[r2SCAN+rVV10 with HSE06 band edges] trigonal HfSe₂ (0001)/cubic CeO₂ (111) interface: valence offset (film less substrate) = 0.800 eV, conduction offset (film less substrate) = -1.68 eV
[r2SCAN] Ni2Si (space group P-62m): volume = 10.7 Å³ per atom [measured: Ni2Si (P63/mmc): volume 10.22 Å³/atom (diffraction)]
[r2SCAN] tetragonal CuGaRhO₄ (copper gallium rhodium oxide) (space group #91): vibrational free energy (50 K) = 67 meV/atom, vibrational free energy (100 K) = 66 meV/atom, vibrational free energy (200 K) = 57 meV/atom, vibrational free energy (298 K) = 41 meV/atom, vibrational free energy (600 K) = -42 meV/atom, vibrational free energy (1000 K) = -209 meV/atom
[HSE06] rhombohedral ZnIn₂TiO₆ (zinc indium titanium oxide) (space group #146), uniaxial strain ε = -4.5% along [0001]: computed smallest direct gap = 4.208 eV